Q: What does r2SCAN+U give for Rb3Mo2F9 [R3m]?
A: The crystal density is 4.17 g/cm³ and the formation energy ΔE_cp relative to the most competing phases is 56 meV atom⁻¹.

Q: What does GGA-PBEsol give for L12 LuAl3?
A: The crystal density is 5.944 g/cm³, the nearest-neighbor distance averaged over all atoms is 2.935 angstrom, the length of lattice vector a is 4.150 angstrom and the average Al-site bond length (12 nearest neighbors) is 2.935 angstrom.
In the lab, it shows a = 4.191 Å (powder, X-ray diffraction).

Q: What does r²SCAN give for Ca2SiO4 (calcium orthosilicate) [Fd-3m]?
A: The crystal density is 3.38 g/cm³, the formation energy ΔE_cp relative to the most competing phases is 231 meV atom⁻¹ and the E_coh is 5.98 eV atom⁻¹.
As measured, Ca2SiO4 (form I, monoclinic, P21/c) has a density of 3.27 g/cm³.

Task: estimate the r2SCAN+rVV10 result for NaLaCdAs2 [Cmc21].
Answer: crystal density 5.78 g/cm³ and E_coh 3.55 eV atom⁻¹

Q: What does GGA-PBEsol give for TiAl2B6 [R-3m]?
A: The crystal density is 3.649 g/cm³, the nearest-neighbor distance averaged over all atoms is 1.939 angstrom, the length of lattice vector a is 5.167 angstrom, the c-axis length is 9.843 angstrom, the mean interatomic distance between titanium and its 12 nearest neighbouring atoms is 2.378 angstrom and the mean interatomic distance between aluminum and its 12 nearest neighbouring atoms is 2.379 angstrom.

Q: What does r²SCAN give for ZrF4 (zirconium(IV) fluoride) [I41/amd] (non-spin-polarized)?
A: The crystal density is 4.58 g/cm³ and the E_coh is 5.84 eV atom⁻¹.
Experiment gives ZrF4 (C2/c) a density of 4.6 g/cm³ (289 K) and a cohesive energy of 5.85 eV per atom (heats of formation).

Q: What does GGA-PBE give for WOs2B6 [P63/mmc]?
A: The crystal density is 12.54 g/cm³, the formation energy ΔE_cp relative to the most competing phases is -11 meV atom⁻¹, the E_coh is 7.24 eV atom⁻¹ and the electronic density of states at the Fermi level N(E_F) is 0.25 per eV per atom.

Q: What does r²SCAN give for LuAcO3 [Pnma]?
A: The crystal density is 9.75 g/cm³, the formation energy ΔE_cp relative to the most competing phases is -40 meV atom⁻¹ and the E_coh is 7.05 eV atom⁻¹.